First-principles data

Q: What does HSE06 with spin-orbit coupling give for Bi3InSe6 in R3m?
A: The fraction of the CBM spin texture along a single axis (HSE06) is 50 %, the HSE06 spin splitting at the conduction band minimum is 112 meV, the HSE06 band-gap energy (SOC included) is 0.15 eV, the fraction of the valence-band-edge spin texture along a single axis (HSE06) is 50 %, the VBM spin splitting (HSE06) is 98 meV and the HSE06 k-linear spin-splitting coefficient at the VBM is 1.89 eV Å.
Experimentally, Bi1.5In0.5Se3 (alloy, R-3m) has a band gap of 0.6 eV (film, optical).